DFT-r2SCAN gives Pd9Ga2Te (No. 123) an energy above hull of 59 meV/atom, a cohesive energy of 4.11 eV/atom, a states at Fermi level of 0.66 per eV per atom, an unenhanced Sommerfeld coefficient of 18.7 mJ/(mol K²), a density of 11.08 g/cm³ and a formation energy with spin-orbit coupling of -0.368 eV/atom. DFT-r2SCAN predicts that MgZr2 (No. 12) has an energy above hull of 31 meV/atom, a cohesive energy of 4.35 eV/atom, a states at Fermi level of 0.84 per eV per atom, an unenhanced Sommerfeld coefficient of 5.97 mJ/(mol K²) and a density of 5.00 g/cm³. DFT-r2SCAN predicts that Ca2Ag6Ga3 (No. 189) has an energy above hull of 77 meV/atom, a cohesive energy of 2.93 eV/atom, a states at Fermi level of 0.40 per eV per atom, an unenhanced Sommerfeld coefficient of 10.4 mJ/(mol K²) and a density of 6.85 g/cm³. DFT-r2SCAN gives BiPdSnO6 (No. 163) an energy above hull of 106 meV/atom, a cohesive energy of 4.04 eV/atom, a states at Fermi level of 0.39 per eV per atom, an unenhanced Sommerfeld coefficient of 8.19 mJ/(mol K²), a density of 7.74 g/cm³ and a formation energy with spin-orbit coupling of -1.018 eV/atom. DFT-r2SCAN gives Sr4Au5Ge3 (No. 8) an energy above hull of 5 meV/atom, a cohesive energy of 3.75 eV/atom, a states at Fermi level of 0.27 per eV per atom, an unenhanced Sommerfeld coefficient of 7.7 mJ/(mol K²), a density of 9.01 g/cm³ and a formation energy with spin-orbit coupling of -0.763 eV/atom. DFT-r2SCAN predicts that Y2InSn (No. 38) has an energy above hull of 18 meV/atom, a cohesive energy of 4.24 eV/atom, a states at Fermi level of 0.67 per eV per atom, an unenhanced Sommerfeld coefficient of 6.36 mJ/(mol K²), a density of 6.12 g/cm³ and a formation energy with spin-orbit coupling of -0.768 eV/atom. DFT-r2SCAN gives Y3AuC2 (No. 194) an energy above hull of 72 meV/atom, a cohesive energy of 5.72 eV/atom, a states at Fermi level of 0.08 per eV per atom, an unenhanced Sommerfeld coefficient of 1.08 mJ/(mol K²), a density of 6.96 g/cm³ and a formation energy with spin-orbit coupling of -0.542 eV/atom. DFT-r2SCAN predicts that Ti5VIr4 (No. 51) has an energy above hull of 94 meV/atom, a cohesive energy of 6.43 eV/atom, a states at Fermi level of 0.81 per eV per atom, an unenhanced Sommerfeld coefficient of 19.1 mJ/(mol K²), a density of 11.72 g/cm³ and a formation energy with spin-orbit coupling of -0.764 eV/atom. r²SCAN+rVV10 gives Ce4N2Te3 (No. 12) an energy above hull of 21 meV/atom, a cohesive energy of 5.63 eV/atom, a states at Fermi level of 0.66 per eV per atom, an unenhanced Sommerfeld coefficient of 14.04 mJ/(mol K²), a density of 6.60 g/cm³ and a formation energy with spin-orbit coupling of -1.795 eV/atom. DFT-r2SCAN predicts that Zr5Sn3 (P63/mcm) has an energy above hull of 0.0 meV/atom, a cohesive energy of 5.41 eV/atom, a states at Fermi level of 0.49 per eV per atom, an unenhanced Sommerfeld coefficient of 9.12 mJ/(mol K²), a density of 7.40 g/cm³ and a formation energy with spin-orbit coupling of -0.635 eV/atom. Experimentally, it has a Sommerfeld coefficient of 14 mJ/(mol K²) (from the heat capacity, on a polycrystal) and a formation enthalpy of -569.6 kJ/mol, or -0.7379 eV/atom (direct synthesis calorimetry). DFT-r2SCAN gives TiNiPtGa (No. 216) an energy above hull of 51 meV/atom, a cohesive energy of 5.16 eV/atom, a states at Fermi level of 0.78 per eV per atom, an unenhanced Sommerfeld coefficient of 7.32 mJ/(mol K²), a density of 11.07 g/cm³ and a formation energy with spin-orbit coupling of -0.687 eV/atom. DFT-r2SCAN predicts that Y2MgRu5B2 (No. 127) has an energy above hull of 94 meV/atom, a cohesive energy of 5.71 eV/atom, a states at Fermi level of 0.88 per eV per atom, an unenhanced Sommerfeld coefficient of 20.9 mJ/(mol K²) and a density of 8.36 g/cm³. DFT-r2SCAN predicts that TaNb2Mo2 (No. 63) has an energy above hull of 9 meV/atom, a cohesive energy of 6.55 eV/atom, a states at Fermi level of 0.75 per eV per atom, an unenhanced Sommerfeld coefficient of 8.90 mJ/(mol K²), a density of 10.97 g/cm³ and a formation energy with spin-orbit coupling of -0.134 eV/atom. DFT-r2SCAN predicts that CuV6O15 (No. 2) has an energy above hull of 6 meV/atom, a cohesive energy of 5.76 eV/atom, a states at Fermi level of 0.09 per eV per atom, an unenhanced Sommerfeld coefficient of 4.8 mJ/(mol K²) and a density of 3.88 g/cm³. DFT-r2SCAN predicts that ordered CaIrIn0.5Ga1.5 (No. 8) has an energy above hull of 41 meV/atom, a cohesive energy of 4.29 eV/atom, a states at Fermi level of 0.49 per eV per atom, an unenhanced Sommerfeld coefficient of 4.60 mJ/(mol K²), a density of 8.17 g/cm³ and a formation energy with spin-orbit coupling of -0.615 eV/atom. DFT-r2SCAN gives CuFeAlS4 (P4122) an energy above hull of 59 meV/atom, a cohesive energy of 4.14 eV/atom, a states at Fermi level of 0.09 per eV per atom, an unenhanced Sommerfeld coefficient of 1.40 mJ/(mol K²) and a density of 3.93 g/cm³. DFT-r2SCAN predicts that ScCu2In (No. 194) has an energy above hull of 40 meV/atom, a cohesive energy of 3.88 eV/atom, a states at Fermi level of 0.57 per eV per atom, an unenhanced Sommerfeld coefficient of 5.40 mJ/(mol K²) and a density of 7.10 g/cm³. r²SCAN+rVV10 gives Sr8As2P3 (Cmmm) an energy above hull of 77 meV/atom, a cohesive energy of 3.68 eV/atom, a states at Fermi level of 0.19 per eV per atom, an unenhanced Sommerfeld coefficient of 5.9 mJ/(mol K²) and a density of 3.82 g/cm³. DFT-r2SCAN gives LiRh2Ge (Fm-3m) an energy above hull of 0.0 meV/atom, a cohesive energy of 4.76 eV/atom, a states at Fermi level of 0.25 per eV per atom, an unenhanced Sommerfeld coefficient of 2.36 mJ/(mol K²) and a density of 9.42 g/cm³. DFT-r2SCAN gives SrPtAl (No. 57) an energy above hull of 16 meV/atom, a cohesive energy of 4.62 eV/atom, a states at Fermi level of 0.41 per eV per atom, an unenhanced Sommerfeld coefficient of 2.91 mJ/(mol K²), a density of 7.48 g/cm³ and a formation energy with spin-orbit coupling of -0.910 eV/atom. r²SCAN+U+rVV10 gives MnIBr2 (No. 8) an energy above hull of 184 meV/atom, a states at Fermi level of 0.55 per eV per atom, an unenhanced Sommerfeld coefficient of 5.24 mJ/(mol K²), a density of 4.71 g/cm³ and a formation energy with spin-orbit coupling of -0.764 eV/atom. DFT-r2SCAN predicts that Hf3TaN (No. 31) has an energy above hull of 93 meV/atom, a cohesive energy of 7.12 eV/atom, a states at Fermi level of 0.58 per eV per atom, an unenhanced Sommerfeld coefficient of 6.80 mJ/(mol K²), a density of 13.8 g/cm³ and a formation energy with spin-orbit coupling of -0.754 eV/atom. DFT-r2SCAN predicts that Sr8MgCu2 (No. 12) has an energy above hull of 107 meV/atom, a cohesive energy of 2.11 eV/atom, a states at Fermi level of 0.88 per eV per atom, an unenhanced Sommerfeld coefficient of 23.0 mJ/(mol K²) and a density of 3.11 g/cm³. DFT-r2SCAN predicts that InTa2Se2S2 (No. 44) has an energy above hull of 10 meV/atom, a cohesive energy of 5.16 eV/atom, a states at Fermi level of 0.34 per eV per atom, an unenhanced Sommerfeld coefficient of 5.53 mJ/(mol K²), a density of 7.17 g/cm³ and a formation energy with spin-orbit coupling of -0.973 eV/atom. DFT-r2SCAN predicts that Ra4Au3 (No. 12) has an energy above hull of 8 meV/atom, a cohesive energy of 2.93 eV/atom, a states at Fermi level of 0.57 per eV per atom, an unenhanced Sommerfeld coefficient of 9.45 mJ/(mol K²), a density of 7.74 g/cm³ and a formation energy with spin-orbit coupling of -0.609 eV/atom. DFT-r2SCAN predicts that Ni2PtAu (Pmmm) has an energy above hull of 80 meV/atom, a cohesive energy of 4.60 eV/atom, a states at Fermi level of 0.91 per eV per atom, an unenhanced Sommerfeld coefficient of 8.60 mJ/(mol K²), a density of 15.48 g/cm³ and a formation energy with spin-orbit coupling of -0.007 eV/atom. DFT-r2SCAN gives Y3ZrS6 (R-3) an energy above hull of 91 meV/atom, a cohesive energy of 5.76 eV/atom, a states at Fermi level of 0.09 per eV per atom, an unenhanced Sommerfeld coefficient of 2.2 mJ/(mol K²) and a density of 3.69 g/cm³. DFT-r2SCAN predicts that CaAu2Zn3 (C2/m) has an energy above hull of 61 meV/atom, a cohesive energy of 2.65 eV/atom, a states at Fermi level of 0.29 per eV per atom, an unenhanced Sommerfeld coefficient of 4.14 mJ/(mol K²), a density of 8.94 g/cm³ and a formation energy with spin-orbit coupling of -0.437 eV/atom. DFT-r2SCAN gives SnNbSe2 (R-3m) an energy above hull of 130 meV/atom, a cohesive energy of 4.34 eV/atom, a states at Fermi level of 0.38 per eV per atom, an unenhanced Sommerfeld coefficient of 3.64 mJ/(mol K²), a density of 6.41 g/cm³ and a formation energy with spin-orbit coupling of -0.647 eV/atom. DFT-r2SCAN gives Fe2CoPtN (No. 123) an energy above hull of 22 meV/atom, a cohesive energy of 5.11 eV/atom, a states at Fermi level of 0.55 per eV per atom, an unenhanced Sommerfeld coefficient of 6.45 mJ/(mol K²), a density of 11.19 g/cm³ and a formation energy with spin-orbit coupling of -0.195 eV/atom. DFT-r2SCAN predicts that Gd3Pt (No. 62) has an energy above hull of 19 meV/atom, a cohesive energy of 5.13 eV/atom, a states at Fermi level of 0.86 per eV per atom, an unenhanced Sommerfeld coefficient of 8.08 mJ/(mol K²), a density of 9.58 g/cm³ and a formation energy with spin-orbit coupling of -0.684 eV/atom. DFT-r2SCAN predicts that YMg11Au (No. 12) has an energy above hull of 26 meV/atom, a cohesive energy of 2.18 eV/atom, a states at Fermi level of 0.36 per eV per atom, an unenhanced Sommerfeld coefficient of 11.2 mJ/(mol K²), a density of 3.16 g/cm³ and a formation energy with spin-orbit coupling of -0.153 eV/atom.